Simulation summary

- LaSnBr5 (P21/m): r2SCAN+rVV10 field gradient Vzz (La) -6.08 ×10²¹ V/m², field gradient's asymmetry (La) 0.19, quadrupole coupling size (La) 30.3 MHz, highest NQR line (La) 6.46 MHz, field gradient Vzz (Sn) -5.43 ×10²¹ V/m², field gradient's asymmetry (Sn) 0.55
- Ni5AuGa4 (P4/mmm): r2SCAN resistivity times mean free path along worst axis 10.2 ×10⁻¹⁶ Ω m²
- Y5Sb3 (P63/mcm): r2SCAN+rVV10 electrons per atom (filled shells, Y 4d) 2.2, band centre from the Fermi level (filled shells, Y 4d) -1.98 eV, electrons per atom (filled shells, Sb 5s) 1.5, band centre from the Fermi level (filled shells, Sb 5s) -10.00 eV, electrons per atom (filled shells, Sb 5p) 3.7, band centre from the Fermi level (filled shells, Sb 5p) -3.27 eV
- ordered Cu3Sn0.5Si0.5 (Pmm2): r2SCAN (remark: metallic, and in good metals electrons carry most of the heat) bulk over shear modulus 2.72, longitudinal sound speed 4.94 km/s, transverse sound speed 2.45 km/s, mean sound speed 2.75 km/s, Debye temperature 350 K, minimum lattice thermal conductivity 1.0 W/(m K)
- ordered In0.25Ga0.75P0.75Sb0.25 (P3m1): PBE0 computed smallest direct gap 1.026 eV
- Ba2SrMg2Cu2P4 (P-3m1), (10-12) slab: r2SCAN surface energy 0.65 J/m²
- FeRuPtAl (F-43m): r2SCAN mean Bader charge (Fe) 0.76 e, mean Bader charge (Ru) -1.01 e, mean Bader charge (Pt) -1.85 e, mean Bader charge (Al) 2.09 e
- AgRbSn2O3 (R-3m): HSE06 computed smallest direct gap 1.542 eV, median energy of the optical transitions 5.049 eV
- ordered Hf0.5Ti0.5CoW (Imm2): PBEsol elastic Debye temperature 335.7 K
- cubic perovskite rubidium lead trifluoride, holes: r2SCAN + spin-orbit coupling Seebeck coefficient at 600 K (doping 1e+18 per cm³) 447 μV/K, Seebeck coefficient at 600 K (doping 1e+19 per cm³) 254 μV/K, Seebeck coefficient at 600 K (doping 1e+20 per cm³) 96 μV/K
- ZnSiSb2 (I-42d), holes: HSE06 + spin-orbit coupling Seebeck coefficient at 300 K (doping 1e+18 per cm³) 369 μV/K, Seebeck coefficient at 300 K (doping 1e+19 per cm³) 198 μV/K, Seebeck coefficient at 300 K (doping 1e+20 per cm³) 69 μV/K
- MgAl2Se4 (I-42m): r2SCAN+rVV10 and r2SCAN largest shear thickness coupling k2 1.6 %, largest clamped film e31f 0.18 C/m², largest harvesting figure 0.53 GPa
- Mg6SSe2Te3 (Pm): PBEsol mean electron effective mass 0.20 electron masses
- Ti6InGa2 (P42/mnm): r2SCAN quadrupole coupling size (Ga) 11.3 MHz, highest NQR line (Ga) 5.93 MHz
- Cd2P3I (C2/c), Te substituting for I, 1 in 6: BEEF-vdW computed widest gap near the Fermi level 1.010 eV, computed gap between filled and empty levels 0.000 eV [experiment: undoped Cd2P3I (C2/c): band gap 1.74 eV (powder)]
- hafnium(IV) oxide, diffusion of Hf-site Al via Hf vacancies, monoclinic, q=-5: RPA+ on HSE06's orbitals (remark: The guest and the vacancy have formal charges of one sign, so they may repel, and be kept together only by the definition; this method missed its lab check) migration barrier (along [0 0 1]) 2.11 eV
- BaMg2Al2N4 (Cm), electrons: HSE06 + spin-orbit coupling Seebeck coefficient at 600 K (doping 1e+18 per cm³) -593 μV/K, Seebeck coefficient at 600 K (doping 1e+19 per cm³) -396 μV/K, Seebeck coefficient at 600 K (doping 1e+20 per cm³) -207 μV/K, Seebeck coefficient at 600 K (doping 1e+21 per cm³) -70 μV/K
- η-carbide Mo3Ni3C: r2SCAN shear modulus 122 GPa, Young's modulus 319 GPa
- AgCd (Pm-3m): r2SCAN formation energy -0.07 eV per atom [experiment: formation enthalpy -18 kJ/mol]
- SrYAuSe3 (P21/m): HSE06 + spin-orbit coupling undoped conductivity over relaxation time (600 K) 0.00083 ×10¹⁸ per Ω m s, undoped conductivity over relaxation time (900 K) 0.027 ×10¹⁸ per Ω m s
- AgScF4 (P21/c): r2SCAN shifted to the HSE06 gap onset of direct absorption at 1 per μm 5.22 eV, computed onset above band gap 0.97 eV, onset of direct absorption at 10 per μm 5.94 eV, direct absorption at 589 nm 0.00 per μm, efficiency of an ideal solar cell 0.5 μm thick by direct absorption 0.0 %
- Sn2PtS3Se3 (P3m1): MACE-MPA-0+D3(BJ) (machine-learned potential) shear modulus (Hill average) 21.28 GPa, Young's modulus (Hill average) 54.51 GPa, elastic constant C11 126.3 GPa, elastic constant C12 47.50 GPa, elastic constant C13 17.31 GPa, elastic constant C33 36.75 GPa
- Sb2TeSe2 (R3m), electrons: r2SCAN + spin-orbit coupling (remark: The undoped crystal's own electrons and holes change the coefficient by 10 μV/K or more up to 10¹⁹ per cm³ at 600 K and up to 10¹⁹ at 900 K, and the second set's often at heavier doping and lower temperature too. Those values, of which some even have their sign reversed, hang on the gap, and on giving electrons and holes the same relaxation time. r2SCAN usually makes a gap too narrow. HSE06 gives these bands a gap of 0.32 eV) highest power factor over relaxation time (600 K) 38 ×10¹⁰ W/(m K² s), highest power factor over relaxation time (900 K) 69 ×10¹⁰ W/(m K² s)
- ZnIn2SnP4 (Fmm2): r2SCAN volume 24.1 Å³ per atom
- K2MoOCl5 (Pnma): r2SCAN+U+rVV10 quadrupole coupling size (Mo) 0.609 MHz, highest NQR line (Mo) 0.166 MHz, field gradient Vzz (O) -5.72 ×10²¹ V/m², field gradient's asymmetry (O) 0.06, quadrupole coupling size (O) 3.54 MHz, highest NQR line (O) 1.06 MHz
- Li3BiMnO6 (C2): r2SCAN+U energy above hull 70 meV/atom, density 5.42 g/cm³, formation energy with spin-orbit coupling -1.738 eV/atom
- Y2RhPt5 (Pbam), neutral vacancy on the Pt sublattice (site 2 of 3), 32-atom host supercell, chemical potentials taken from the elemental phases: r2SCAN formation energy 1.77 eV
- CaCuF6 (C2/m): r2SCAN electron mass (at 5° from a) 1.8 m_e, electron mass (at 5° from the normal to the ab plane) 12 m_e, electron mass (along b) 41 m_e
- Nb3Ga2 (P4/mbm), (110) slab, Nb2Ga2-terminated, with Ga beneath: r2SCAN work function 4.44 eV
- Ta3Mo5 (C2): EAM (force field) volume 16.4 Å³ per atom
- C15 TaCo2: rev-vdW-DF2 lattice constant a 6.681 Å [experiment: a = 6.732 Å (MgCu2 type (C15))]
- K2Mn3Te4 (Ibam), 300 K: r2SCAN+rVV10 lattice thermal conductivity (a) 0.93 W/(m K), lattice thermal conductivity (b) 0.96 W/(m K), lattice thermal conductivity (c) 0.61 W/(m K)